Computed values

r2SCAN gives Mn₂Ni [I4/mmm, No. 139] an average volume per atom of 13.1 Å^3/atom. r2SCAN predicts that TiRuP [Pnma, No. 62] has an average volume per atom of 13.7 Å^3/atom. r2SCAN gives CaIn₂P₂ [P6₃/mmc, No. 194] an average volume per atom of 24.8 Å^3/atom. When it is measured, the volume is 24.39 Å³/atom (90 K, diffraction). PBEsol predicts that AlO [Immm] has an average volume per atom of 12.5 Å^3/atom. LDA predicts that CdPbSSe [P-6m2] has an average volume per atom of 23.4 Å^3/atom. PBEsol gives Fe₆In₂SnPb₃ [Imm2, No. 44] (at a pressure of 9 GPa) (remark: not the ground state) an average volume per atom of 16.8 Å^3/atom. r2SCAN gives ScSb [P6₃/mmc, No. 194] (at a pressure of 1 GPa) an average volume per atom of 25.6 Å^3/atom. Measurements on ScSb (Fm-3m) at ambient pressure find a volume of 24.87 Å³/atom (diffraction). r2SCAN gives Zr₃TiN₅ [Cm, No. 8] an average volume per atom of 12.5 Å^3/atom. r2SCAN predicts that SrAuTeF [P4/nmm, No. 129] has an average volume per atom of 22.4 Å^3/atom. r2SCAN gives Mg6PtIn3 [Pnnm] an average volume per atom of 22.0 Å^3/atom. rev-vdW-DF2 predicts that InGa3B4Se8 [P3m1] has an average volume per atom of 20.6 Å^3/atom. r2SCAN gives Ti₂Ga₃Al₄ [C2/m, No. 12] an average volume per atom of 15.8 Å^3/atom. MACE-MPA-0+D3(BJ) (machine-learned potential) gives ScInTe3 [Cmc21] (-1.5% uniaxial strain along [100]) an average volume per atom of 31.9 Å^3/atom. PBEsol predicts that CoIr₃ [Pm-3m, No. 221] (under biaxial strain of +1.2% in the (001) plane) has an average volume per atom of 13.3 Å^3/atom. r2SCAN gives V₈Co [R-3, No. 148] an average volume per atom of 12.8 Å^3/atom. r2SCAN gives Fe2IrPd [R-3m] an average volume per atom of 13.5 Å^3/atom.